DFT results

Task: estimate the r2SCAN meta-GGA result for K$_2$Pt(NO$_2$)$_4$Cl$_2$ [P2$_1$/c].
Answer: elastic modulus c$_{46}$ -1.1 GPa

Q: What does PBEsol+D3 give for HgSiF$_6$ [R$\bar{3}$]?
A: The compression modulus is 61 GPa.

Task: estimate the r2SCAN+rVV10 result for ScOBr [Pmmn].
Answer: rms atomic displacement of scandium per Cartesian direction at 298 K 0.083 angstrom, rms atomic displacement of oxygen per Cartesian direction at 298 K 0.087 angstrom and rms atomic displacement of bromine per Cartesian direction at 298 K 0.143 angstrom

Q: What does r2SCAN + spin-orbit coupling give for LaAlO$_3$ [C2/c]?
A: The r2SCAN band gap with spin-orbit coupling is 5.20 eV.
Measurements on LaAlO3 (R-3c) find a band gap of 5.6 eV (single crystal, optical measurement).

Task: estimate the r2SCAN meta-GGA result for SrPdSn$_2$Si [I4mm].
Answer: volume 23.5 A^3/atom

Task: estimate the r2SCAN+rVV10 result for Fr$_3$NpCl$_6$ [C2/m].
Answer: m*$_{DOS}$ (electrons) 15 m₀, N$_c$ at 300 K 1.4e+21 cm^-3, splitting between the lowest CB and the next like-spin CB 0.13 eV, ΔE from CBM to opposite-spin CBM 0.35 eV, density-of-states mass m$_d$* for holes 13 m₀ and valence-band effective DOS at 300 K 1.2e+21 cm^-3

Q: What does r2SCAN+U give for K$_2$LaCeO$_4$ [P2/m]?
A: The magnetic moment is 0.00 μ_B/atom.

Task: estimate the GGA-PBEsol result for In3As2Sb [Cmc21].
Answer: lowest zone-centre optic mode frequency (negative when imaginary) 29.10 cm⁻¹, Tr(κ$_L$)/3 at 300 K 8.307 W/m·K and average κ$_L$ at 300 K (isotopically pure) 8.320 W/m·K

Task: estimate the r2SCAN meta-GGA result for GaSnO(BO$_3$) [Pnma] (T = 600 K).
Answer: median mean free path of heat-carrying phonons 22 nm, median group velocity v$_g$ of the heat carriers 3.0 km/s and median lifetime of heat-carrying phonons 7.3 ps

Q: What does r2SCAN meta-GGA give for Hf$_3$Ir$_2$Zn [Cmmm]?
A: The ε″ (interband, 0.5 eV) is 34, the ε″ (interband, 0.75 eV) is 26, the ε″ (interband, 1 eV) is 27, the ε″ (interband, 1.25 eV) is 31, the ε″ (interband, 1.5 eV) is 30 and the ε″ (interband, 2 eV) is 22.

Task: estimate the r2SCAN+U+rVV10 result for FeGa$_2$Cl$_8$ [C2/c].
Answer: E$_{hull}$ 0.0 meV atom⁻¹ and density ρ 2.88 g/cc

Q: What does r2SCAN+rVV10 give for CuGaSiTe$_4$ [I$\bar{4}$]?
A: The formation energy per atom is -0.20 eV atom⁻¹.

Q: What does r2SCAN meta-GGA give for Pd$_8$Bi$_2$Te [C2/m]?
A: The ħω_p (intraband, unscreened) is 4.12 eV, the smallest principal Drude plasma energy ħω_p is 3.09 eV, the plasmonic figure of merit −ε′/ε″ at 633 nm is 0.25, the solar-weighted absorptance of an optically thick sample is 39 %, the visible transmittance T$_{vis}$ at a film thickness of 10 nm is 26 % and the hyperbolic window width is 0.00 eV.

Q: What does r2SCAN+rVV10 give for the (001) surface plane of NaAlZr$_2$N$_4$ [Cmcm]?
A: The surface ionization potential (IP) is 4.45 eV.

Q: What does r2SCAN+rVV10 give for Tl4USe5 [I4/m]?
A: The volume is 29.4 A^3/atom.

Q: What does r2SCAN+U give for Fe$_2$Sc$_2$O$_7$ [Fd$\bar{3}$m]?
A: The ε″ (interband, 0.5 eV) is 5.6, the ε″ (interband, 0.75 eV) is 10, the ε″ (interband, 1 eV) is 7.5, the ε″ (interband, 1.25 eV) is 8.3, the ε″ (interband, 1.5 eV) is 3.9 and the ε″ (interband, 2 eV) is 3.2.

Q: What does mBEEF give for C$_{24}$H$_{14}$N$_2$O$_2$S$_2$ [P2$_1$/c] (remark: doubtful)?
A: The electron effective mass m* is 5.20 m₀.

Task: estimate the HSE06 + spin-orbit coupling result for p-type conduction in CaPdBN [P4/nmm].
Answer: maximum PF/τ at 300 K 28 ×10¹⁰ W/(m K² s), maximum PF/τ at 600 K 62 ×10¹⁰ W/(m K² s) and maximum PF/τ at 900 K 94 ×10¹⁰ W/(m K² s)

Q: What does r2SCAN+rVV10 give for the GeO$_2$(110) (rutile type)/Fe(110) interface (remark: this method failed a lab check: a work of adhesion's change between two substrates)?
A: The interfacial work of separation is 1.96 J/m2, the W$_{ad}$ (capped at 2γ_metal) is 1.96 J/m2 and the equilibrium wetting angle θ$_{eq}$ is 108 °.

Q: What does HSE06+D3 give for MgSbSe2Cl [P21/m]?
A: The volume is 24.9 A^3/atom.

Task: estimate the r2SCAN meta-GGA result for PdAlPaO$_6$ [P312].
Answer: m*$_{DOS}$ (electrons) 13 m₀, N$_c$ at 300 K 1.2e+21 cm^-3, energy separation to the next conduction band 0.05 eV, hole mass 3.1 m₀, density-of-states mass m$_d$* for holes 5.9 m₀ and valence-band effective DOS at 300 K 3.6e+20 cm^-3

Task: estimate the r2SCAN shifted to the HSE06 gap result for BaNpTiO$_6$ [P$\bar{3}$1c].
Answer: photon energy at which the direct absorption coefficient reaches 1 μm⁻¹ 3.81 eV, calculated offset of the absorption onset above the band gap 0.30 eV, photon energy at which the direct absorption coefficient reaches 10 μm⁻¹ 4.77 eV, direct absorption coefficient at 589 nm 0.00 per μm and ideal solar cell efficiency for a 0.5 μm thick absorber with direct absorption only 0.2 %

Q: What does Ziman's formula (on r2SCAN's electron-phonon coupling, with PBEsol's spin-orbit correction) give for LuPdGa [Pnma]?
A: The temperature coefficient of the phonon-limited resistivity at 300 K (r2SCAN, with any spin-orbit correction) is 0.345 % per K.

Task: estimate the HSE06 + spin-orbit coupling result for the ZnCdSe (Zn content 43.75%)/In$_{0.25}$Ga$_{0.75}$As$_{0.25}$P$_{0.25}$Sb$_{0.5}$ heterojunction, (110) orientation, at the in-plane lattice constant of InP.
Answer: VBO (Zn$_{0.4375}$Cd$_{0.5625}$Se relative to In$_{0.25}$Ga$_{0.75}$As$_{0.25}$P$_{0.25}$Sb$_{0.5}$) -1.238 eV, calculated band gap of Zn$_{0.4375}$Cd$_{0.5625}$Se 1.684 eV and calculated band gap of In$_{0.25}$Ga$_{0.75}$As$_{0.25}$P$_{0.25}$Sb$_{0.5}$ 0.823 eV

Task: estimate the r2SCAN meta-GGA result for a substitutional F impurity at the O site next to a substitutional Si impurity at the Hf site in ordered Hf$_{0.5}$Zr$_{0.5}$O$_2$ [Pc] (alloy in an ordered configuration) (remark: some electrons of F_O–Si_Hf(-2) may be the host's own; some electrons of Si_Hf(-2) may be the host's own).
Answer: pairing energy ((F$_{O}$-Si$_{Hf}$)′′ from F$_{O}^{×}$ + Si$_{Hf}$′′, energy cost of separating the pair) 0.88 eV

Q: What does r2SCAN meta-GGA give for MnPtCr$_2$O$_8$ [Cmmm]?
A: The site-averaged Mn spin moment (incl. induced contributions) is 2.87 Bohr magnetons and the site-averaged Cr spin moment (incl. induced contributions) is 1.94 Bohr magnetons.

Q: What does r2SCAN+U+rVV10 give for Tl$_3$AgMn$_2$Br$_9$ [P$\bar{3}$m1]?
A: The formation energy per atom is -0.93 eV atom⁻¹.

Q: What does BEEF-vdW give for L10 CoPt [P4/mmm]?
A: The lowest zone-centre optic mode frequency (negative when imaginary) is 149.9 cm⁻¹.

Task: estimate the r2SCAN meta-GGA result for Sr$_2$RhGa$_2$ [C2/m].
Answer: Sr 4d PDOS at E$_F$ (states/eV/Sr atom) 0.39, Rh 4d PDOS at E$_F$ (states/eV/Rh atom) 0.47, Ga 4s PDOS at E$_F$ (states/eV/Ga atom) 0.031 and Ga 4p PDOS at E$_F$ (states/eV/Ga atom) 0.60

Q: What does r2SCAN+rVV10 give for YPt$_2$(111)/Ag$_2$SeO$_4$(001)?
A: The shortest film–substrate distance is 2.09 angstrom and the dipole-induced potential shift at the interface is -1.54 eV.

Task: estimate the r2SCAN shifted to the HSE06 gap result for LaAgGe2S6 [C2/c].
Answer: index of refraction for b-polarized light (589 nm) 2.64, index of refraction at 589 nm along a principal axis tilted 35° from a 2.65 and RI at 589 nm (14° from the c axis) 2.74

Task: estimate the r2SCAN + spin-orbit coupling result for p-type conduction in MgZn(SO$_4$)$_2$ [P2$_1$/c].
Answer: Seebeck coefficient at 900 K and a carrier concentration of 1e+18 cm⁻³ 856 uV/K, Seebeck coefficient at 900 K and a carrier concentration of 1e+19 cm⁻³ 657 uV/K, Seebeck coefficient at 900 K and a carrier concentration of 1e+20 cm⁻³ 459 uV/K and Seebeck coefficient at 900 K and a carrier concentration of 1e+21 cm⁻³ 259 uV/K